At the r²SCAN+rVV10 level, V2CP MAX phase shows a mean atomic volume of 11.0 Å3/atom.

At the r²SCAN level, RuAl (space group P6_3/mmc, #194) (lattice fixed to that of AgAl) shows a DOS near EF (about ±0.2 eV) of 1.175 states/eV per atom and an average electron speed at the Fermi level of 3.212 10⁵ m/s.

When YZn (Pm-3m) is measured, the Debye temperature is 306.8 K (single crystal, from elastic constants, single-crystal elastic constants). At the GGA-PBEsol level, CsCl-type YZn shows a polycrystalline longitudinal sound velocity of 4.401 km s⁻¹, a transverse sound velocity vt of the polycrystalline aggregate of 2.446 km s⁻¹ and a Debye temperature ΘD from the average sound velocity of 290.4 K.

According to LAK, half-Heusler LuPdSb (space group F-43m) (remark: without LO-TO splitting) has a highest optical phonon frequency at Γ of 149 cm^-1.

According to r²SCAN+U+rVV10, Cs2Cr2Cl3F3 (space group Cc, #9) has a total magnetic moment per atom of 0.00 μB/atom.

At the VASP (PBEsol with hybrid band edges) level, CuI–CuBr mixed crystal with 20% CuBr and Li impurities at a density of 10^16.5 cm⁻³ (growth conditions: 280 °C, anion share 1) shows a log₁₀(p/cm⁻³) of 18.99 and a log10 of the compensating charge density in e/cm³ of 17.6.

At the r²SCAN level, SrCo12B6 (space group R-3m, #166) shows a mean atomic volume of 10.0 Å3/atom.

According to r²SCAN, Th3Ru4Os2P6 (space group I4/mmm, #139) has a total magnetic moment per atom of 0.00 μB/atom.

At the r²SCAN+rVV10 level, UCuSb2 (space group P21/m) shows a mean atomic volume of 23.0 Å3/atom.

According to PET-OMAD-S (machine-learned potential), LiCu (space group P4/mmm, #123) has a Debye temperature ΘD from the average sound velocity of 262.5 K.

Experiment gives unstrained BeTe (zinc blende (B3), F-43m) a bulk modulus of 66.8 GPa (powder, 300 K). At the GGA-PBEsol level, BeTe (space group F-43m) (+0.8% biaxial strain in the (001) plane) shows a K0 of 59 GPa.

At the GGA-PBEsol level, TiSiC2 (space group P3m1, #156) shows an elastic stiffness c13 of 136.5 GPa, an elastic stiffness c33 of 187.4 GPa, an elastic stiffness c44 of 71.88 GPa, a VRH Poisson's ratio of 0.311, a polycrystalline longitudinal sound velocity of 8.847 km s⁻¹ and a transverse sound velocity vt of the polycrystalline aggregate of 4.634 km s⁻¹.

At the DFT-LDA level, Rb6Te2Se (space group Immm, #71) shows a CBM effective mass of 0.28 mₑ.

According to revPBE, WHfSi (space group I4mm, #107) has a ΔHf of -0.20 eV atom⁻¹.

According to PBE+D3, CuAu-ordered Ga0.5Al0.5N (+0.5% (001) biaxial strain) has a strain energy per atom of 0.388 meV atom⁻¹ and an avg. in-plane stress (+ = tension) of 1.328 GPa.

At the GGA-PBEsol level, CaIn2Te (space group I4/mmm) (wavelength: 633, thickness: 10) shows a CIELAB chroma of 15, a flat-surface solar absorptance of 37 %, a daylight transmittance at a film thickness of 10 nm of 49 %, a bandwidth of hyperbolic dispersion of 0.37 eV and a reflectance contrast between polarisations at 633 nm of 34 points.

According to r²SCAN, Cs3CdH5 (space group I4/mcm) has a calculated density of 3.85 g/cm³, an energy relative to the most stable decomposition products of -6 meV atom⁻¹ and a cohesive energy per atom of 1.91 eV atom⁻¹.

According to r²SCAN+rVV10, Mn3Ni6Tl (space group I4/mmm, #139) has a largest atomic magnetic moment of 3.49 Bohr magnetons, a saturation magnetization of 0.00 T, an absolute DOS spin polarization at EF of 0.0 % and an E(lowest non-FM order) − E(FM) of -114 meV per magnetic atom.

At the PET-OMAD-S (machine-learned potential) level, rock-salt HfC (space group Fm-3m) (at 4 GPa) shows a mean atomic volume of 12.0 Å3/atom.

At the HSE06@PBE level, a (010)-oriented InGaAlP3 surface (space group Cm, #8) (5.9 Å slab) shows a computed band gap of 1.20 eV.

According to GGA-PBE, TiRuAgGa (space group I-4m2) has a ΔHf of -0.22 eV atom⁻¹.

According to GGA-PBE, Cs4Na2Se3 (space group C2/m, #12) has a calculated density of 3.78 g/cm³, an energy relative to the most stable decomposition products of 38 meV atom⁻¹ and a cohesive energy per atom of 2.49 eV atom⁻¹.

At the GGA-PBEsol level, Sc4AgC2I (space group P-6m2, #187) shows a mean atomic volume of 17.4 Å3/atom.

According to GGA-PBE, Cs2BaEuI6 (space group P31c, #159) has a calculated density of 3.69 g/cm³, an energy relative to the most stable decomposition products of 14 meV atom⁻¹ and a cohesive energy per atom of 2.98 eV atom⁻¹.

At the PBEsol+DMFT at 600 K with a fixed double counting level, MnFeBeB (space group Pmc2_1, #26) (double counting: fixed, kelvin: 600) shows a percentage of magnetic-ion-derived states at the poorer edge of the DMFT gap Eg, reported as 0 if Eg is zero or set by a wide band of 0.0 %.

According to r²SCAN+rVV10, TlPN2 (space group I-42d) has a mean atomic volume of 12.9 Å3/atom.

At the GGA-PBE level, GaAl2N3 (space group I4/mmm) (+2% uniaxial strain along [100]) (remark: doubtful) shows a CBM effective mass of 0.35 mₑ.

At the r²SCAN+rVV10 level, La4AsO4I (space group Cmmm, #65) shows a mean atomic volume of 21.5 Å3/atom.

At the r²SCAN level, Hf2Ni6Be11 (space group R-3m, #166) shows a calculated density of 7.11 g/cm³, a cohesive energy per atom of 4.68 eV atom⁻¹ and an electronic density of states at the Fermi level N(EF) of 0.62 per eV per atom.

At the r²SCAN level, wolframite-type ScTaO4 shows a self-trapping energy EST of a hole of 0.60 eV and a self-trapped hole (STH) level above Ev of 1.74 eV.

According to r²SCAN, SrCaBeN2 (space group P4/mmm, #123) has a calculated density of 3.43 g/cm³, an energy relative to the most stable decomposition products of 34 meV atom⁻¹ and a cohesive energy per atom of 4.48 eV atom⁻¹.

Measurements on unstrained Sr2MgMoO6 (P-1) find a volume of 12.27 Å³/atom (diffraction). According to GGA-PBEsol, Sr2MgMoO6 (space group I4/m) (+2.4% uniaxial strain along [100]) has a mean atomic volume of 12.3 Å3/atom.